Simulation summary

Q: What does r2SCAN+rVV10 give for SrAgSb (space group P63/mmc)?
A: The energy above hull is 0.0 meV/atom, the cohesive energy is 3.51 eV/atom, the density is 6.27 g/cm³ and the formation energy with spin-orbit coupling is -0.870 eV/atom.

Q: What does DFT (LDA) give for ZrTiB4 (space group Immm)?
A: The volume is 9 Å³ per atom.

Task: estimate the r2SCAN0 result for Tl2Hg3Se4 (space group C2/c).
Answer: calculated least direct gap 3.07 eV
Experiment gives it an optical gap of 1.57 eV (at an unstated temperature).

Task: estimate the r2SCAN+rVV10 result for PHF2 (space group P212121).
Answer: electron mass (along a) 0.38 m_e, electron mass (along b) 1.3 m_e and electron mass (along c) 6.1 m_e